Computed values

formula & symmetry & case & method & remark & result & experiment \\
\hline
antimony-tellurium-selenium glass (37 at.% Sb, 55 at.% Te and 8 at.% Se) & - & - & r2SCAN+rVV10 & a learned potential made the glass & ρ 5.82 g cm⁻³ & - \\
amorphous Hf54Si46 oxynitride with 50% N & - & - & r2SCAN+rVV10 & a learned potential made the glass & Cahill-Pohl minimum thermal conductivity at room temperature 1.0 W/m·K; high-temperature limit of the Cahill-Pohl minimum thermal conductivity 1.2 W/m·K; longitudinal acoustic velocity 5.35 km s⁻¹; transverse speed of sound 2.92 km s⁻¹ & - \\
Zr3Ni4Ge2Si2 & Immm, No. 71 & (010)-plane biaxial strain: +3% & DFT-PBEsol & - & density of states within about 0.4 eV of the Fermi energy 0.440 states/eV per atom; strain energy per atom 25.75 meV atom⁻¹; mean in-plane normal stress in the tension-positive convention 8.956 GPa & - \\
L12 Mn3Pt & Pm-3m, No. 221 & +1.2% axial strain in the [110] direction & mBEEF & - & density of states within about 0.2 eV of the Fermi energy 0.770 states/eV per atom; average vF 2.979 10⁵ m/s; degree of spin polarisation around EF -71.17 %; highest spin moment of any atom 4.037 Bohr magnetons; strain energy per atom 0.815 meV atom⁻¹; σ_uniaxial (tensile > 0) 1.876 GPa & unstrained Mn3Pt (Pm-3m): ordered moment 3 μB (for Mn, 77 K, neutron powder diffraction) \\